Computed values

At the r²SCAN level, AlZn₃Ba₄ in Pmm2 shows a hull distance of 11 meV per atom, a cohesive energy Ec of 2.22 eV per atom, an electronic DOS g(EF) of 0.67 per eV per atom, a Sommerfeld constant without mass enhancement of 12.64 mJ/(mol K²) and a density of 4.54 g/cm³.
According to r²SCAN, ZnCoZrSc in F4̄3m has a hull distance of 55 meV per atom, a cohesive energy Ec of 4.29 eV per atom, an electronic DOS g(EF) of 0.59 per eV per atom, a Sommerfeld constant without mass enhancement of 5.52 mJ/(mol K²) and a density of 6.24 g/cm³.
According to r²SCAN, AlAuHf in F4̄3m has a constant-volume heat capacity (Cv, 50 K) of 21.9 J/(mol K), a constant-volume heat capacity (Cv, 100 K) of 46.5 J/(mol K), a constant-volume heat capacity (Cv, 200 K) of 64.8 J/(mol K), a constant-volume heat capacity (Cv, 298 K) of 69.9 J/(mol K), a constant-volume heat capacity (Cv, 600 K) of 73.5 J/(mol K) and a constant-volume heat capacity (Cv, 1000 K) of 74.4 J/(mol K).
According to PBEsol+DMFT, Ni₆VGe₆ in P6/mmm has a Sommerfeld parameter γ of 52.83 mJ/(mol K²).
At the r²SCAN, harmonic level, Nb₄O₅ in Cmmm shows a first phonon band gap edge ratio from r2SCAN (upper/lower, 1 when there is no gap) of 1.11, a r2SCAN ZPE of 62.9 meV per atom and a r2SCAN vibrational entropy at 298 K of 169.2 J/(mol K).
At the r²SCAN level, BiRuSc₄ in C2/c shows a hull distance of 58 meV per atom, a cohesive energy Ec of 4.64 eV per atom, an electronic DOS g(EF) of 0.75 per eV per atom, a Sommerfeld constant without mass enhancement of 10.62 mJ/(mol K²), a density of 5.73 g/cm³ and a ΔEf with SOC of -0.510 eV per atom.
According to r²SCAN, Mg4Al3 in C2/m has a hull distance of 49 meV per atom, a cohesive energy Ec of 2.49 eV per atom, an electronic DOS g(EF) of 0.39 per eV per atom, a Sommerfeld constant without mass enhancement of 6.37 mJ/(mol K²) and a density of 2.17 g/cm³. Experimentally, Mg4Al3 (phase not stated) has a density of 2.15 g/cm³.
According to r²SCAN, VCo5Ga4 in P4/mmm has a hull distance of 43 meV per atom, a cohesive energy Ec of 4.16 eV per atom, an electronic DOS g(EF) of 0.46 per eV per atom, a Sommerfeld constant without mass enhancement of 10.8 mJ/(mol K²) and a density of 8.81 g/cm³.
At the r²SCAN level, Sn₇In₅ in Pmm2 shows a hull distance of 139 meV per atom, a cohesive energy Ec of 2.76 eV per atom, an electronic DOS g(EF) of 0.49 per eV per atom, a Sommerfeld constant without mass enhancement of 13.9 mJ/(mol K²), a density of 7.22 g/cm³ and a ΔEf with SOC of 0.142 eV per atom.
At the PET-OMAD-S (machine-learned potential) level, GaY₃O₆ in R3 shows a directionally averaged linear coefficient of thermal expansion (CTE) at 300 K of 7.816 ppm/°C, a Grüneisen constant γ at 300 K of 1.238, a Cp(300 K) of 205.4 J/(mol K) and an entropy at 298.15 K of 210.6 J/(mol K). In experiments on GaY3O6 (Cmc21), the linear thermal expansion coefficient is 10.7 10⁻⁶/K (polycrystal, 69.98% dense, 295 to 1273 K, dilatometry).
According to r²SCAN, NbTi3 in I4/mmm has a frequency of the lowest Γ-point optical mode (negative values denote imaginary frequencies) of 128.0 cm-1, a directionally averaged linear coefficient of thermal expansion (CTE) at 300 K of 6.160 ppm/°C, a Grüneisen constant γ at 300 K of 0.928, a Cp(300 K) of 99.72 J/(mol K) and an entropy at 298.15 K of 145.96 J/(mol K).
According to r²SCAN, InAg₂Sc in P6₃/mmc has a hull distance of 77 meV per atom, a cohesive energy Ec of 3.30 eV per atom, an electronic DOS g(EF) of 0.60 per eV per atom, a Sommerfeld constant without mass enhancement of 5.68 mJ/(mol K²) and a density of 7.71 g/cm³.
At the PBEsol+DMFT level, Ti2V4CN5 in P3m1 shows a Sommerfeld parameter γ of 23.32 mJ/(mol K²).
According to a learned potential, harmonic, at constant volume, without any electrons' part, on a structure that the potential relaxed and DFT didn't, Zr₃GeO in Cmcm has a harmonic vibrational heat capacity at T = 298 K using a machine-learning force field (MLFF) of 112.0 J/(mol K).
According to r²SCAN, Zn₂AgNi in R3̄m has a hull distance of 122 meV per atom, a cohesive energy Ec of 2.66 eV per atom, an electronic DOS g(EF) of 0.41 per eV per atom, a Sommerfeld constant without mass enhancement of 3.84 mJ/(mol K²) and a density of 8.93 g/cm³.
At the PBEsol+DMFT level, VTi4S6Se4 in P3m1 (on the lattice of VSn4S6Se4) shows a Sommerfeld parameter γ of 87.87 mJ/(mol K²).
At the PBEsol+DMFT level, Ir₃Ag₂Co₂ in Cm (biaxially strained by -1.6% in the (001) plane) shows a Sommerfeld parameter γ of 46.340 mJ/(mol K²).
At the r²SCAN level, CaPdAg3 in P21/m shows a hull distance of 65 meV per atom, a cohesive energy Ec of 3.21 eV per atom, an electronic DOS g(EF) of 0.31 per eV per atom, a Sommerfeld constant without mass enhancement of 3.70 mJ/(mol K²) and a density of 8.26 g/cm³.
At the r²SCAN level, HoLiGe in P6̄2m shows a vibrational entropy S_vib at T = 50 K of 10.5 J/(mol K), a vibrational entropy S_vib at T = 100 K of 32.7 J/(mol K), a vibrational entropy S_vib at T = 200 K of 68.7 J/(mol K), a vibrational entropy S_vib at T = 298 K of 94.5 J/(mol K), a vibrational entropy S_vib at T = 600 K of 144.0 J/(mol K) and a vibrational entropy S_vib at T = 1000 K of 181.8 J/(mol K).
At the r²SCAN level, Zr4GaC2 in Cmcm shows a hull distance of 30 meV per atom, a cohesive energy Ec of 6.66 eV per atom, an electronic DOS g(EF) of 0.47 per eV per atom, a Sommerfeld constant without mass enhancement of 7.70 mJ/(mol K²) and a density of 6.60 g/cm³.
At the r²SCAN+rVV10 level, amorphous Zr₀.₃₅Al₀.₂₇Ti₀.₂₁Si₀.₁₇O₁.₈₆ (remark: a learned potential made the glass) shows a phonon entropy at 300 K of 1.95 k_B per atom and a vibrational zero-point energy of 81.7 meV per atom.
At the r²SCAN level, Ir₂RhHf₄ in R3̄m shows a hull distance of 52 meV per atom, a cohesive energy Ec of 7.33 eV per atom, an electronic DOS g(EF) of 0.61 per eV per atom, a Sommerfeld constant without mass enhancement of 10.08 mJ/(mol K²), a density of 14.91 g/cm³ and a ΔEf with SOC of -0.896 eV per atom.
According to r²SCAN, quasi-harmonic to first order, at constant pressure, with the electrons' part, if any, FeVSi₂ in P2₁ has a r2SCAN isobaric heat capacity at 300 K of 89.2 J/(mol K).
At the r²SCAN level, Eu2Ni2Al3 in C2/m shows a hull distance of 41 meV per atom, a cohesive energy Ec of 3.96 eV per atom, an electronic DOS g(EF) of 0.74 per eV per atom, a Sommerfeld constant without mass enhancement of 12.25 mJ/(mol K²) and a density of 6.15 g/cm³.